Calculated properties

We ran r2SCAN+rVV10 on Pd1 Rb2 Te2 in Immm, no. 71 (at a temperature of 300 K) and found that its frequency below which heat is carried in 100 nm grains (50%) is 36 cm-1 and its frequency below which heat is carried in 100 nm grains (90%) is 73 cm-1.
When a V_O (q = 0) center in Al2 Co1 O4 in Fd-3m, no. 227 is calculated with r2SCAN, the change of the net moment by a vacancy is 0.00 μB.
We ran r2SCAN+U on F6 Mn2 Zn1 in P4_2/mnm, no. 136 and found that its distance to the next valence band of its spin is 0.00 eV.
When a chemically disordered alloy of Y2Mo0.5Mn1.5O7 in Fd-3m, no. 227 is calculated with r2SCAN+U, the energy of formation is -2.93 eV/atom.
When Ba1 O4 Pu1 in Pbcm, no. 57 is calculated with r2SCAN+U, the magnetisation is 0.24 T.
When Nb1 Te2 in R3m, no. 160 is calculated with HSE06, the computed layer band gap is 0.42 eV.
When Bi3 La1 Mn8 O20 in Pm, no. 6 is calculated with r2SCAN+U, the shear modulus is 72.9 GPa, the Young's modulus is 188 GPa, the Poisson ratio is 0.29, the density is 6.73 g/cm³, the hydrostatic bulk modulus is 141 GPa and the universal anisotropy index is 0.36.
When Cl9 Cs3 Cu2 Hg1 in P-3m1, no. 164 is calculated with r2SCAN+rVV10, the states at Fermi level with spin-orbit coupling is 0.13 per eV per atom.
When Na3Ag3Sb2 in R-3m (+2% uniaxial strain along [0001], other dimensions held) is calculated with r2SCAN0, the computed band gap is 1.67 eV.
We ran r2SCAN on GdNi2Ga in Pmma (remark: the magnetic order is undecided) and found that its largest atomic moment is 7.04 μB, its magnetisation is 0.00 T, its size of the spin polarisation at Fermi level is 0.00 % and its lead of parallel spins over the best other order is -1 meV per magnetic atom.
We ran r2SCAN on Cu2 Ga1 O4 Sc1 in P-3m1, no. 164 (+1.5% biaxial strain parallel to (0001)) and found that its computed band gap is 1.27 eV.
When the Cu1 Ga2 Rh1(001) surface in Cmme, no. 67 (outermost layer half a layer of Cu, subsurface Ga) is calculated with r2SCAN, the work function is 4.56 eV.
When Al1 Ir2 Sr1 Ta1 in I-4m2, no. 119 (lattice parameters set to SrHfIr2Al values) is calculated with LDA, the computed band gap is 0.00 eV.
We ran r2SCAN + SOC on conduction electrons in Ag2 Ge1 S3 in Cc, no. 9 (remark: The undoped crystal's own electrons and holes change the coefficient by 10 μV/K or more up to 10¹⁸ per cm³ at 900 K, and the second set's often at heavier doping and lower temperature too. Those values hang on the gap, and on giving electrons and holes the same relaxation time. r2SCAN usually makes a gap too narrow. HSE06 gives these bands a gap of 1.54 eV) and found that its highest power factor over relaxation time (300 K) is 1.6 ×10¹⁰ W/(m K² s), its highest power factor over relaxation time (600 K) is 4.3 ×10¹⁰ W/(m K² s) and its highest power factor over relaxation time (900 K) is 7.7 ×10¹⁰ W/(m K² s).
When Pd1 Pt6 Ta1 in P4/mmm, no. 123 is calculated with r2SCAN, the mean Bader charge (Ta) is 1.89 e, the mean Bader charge (Pd) is 0.10 e and the mean Bader charge (Pt) is -0.33 e.
When AlGa3N4 in Cm is calculated with HSE06, the computed band gap is 3.75 eV. In the lab, AlGa3N4 (alloy, P63mc) shows a band gap of 3.95 eV (film, 106 nm, 300 K, spectroscopic ellipsometry).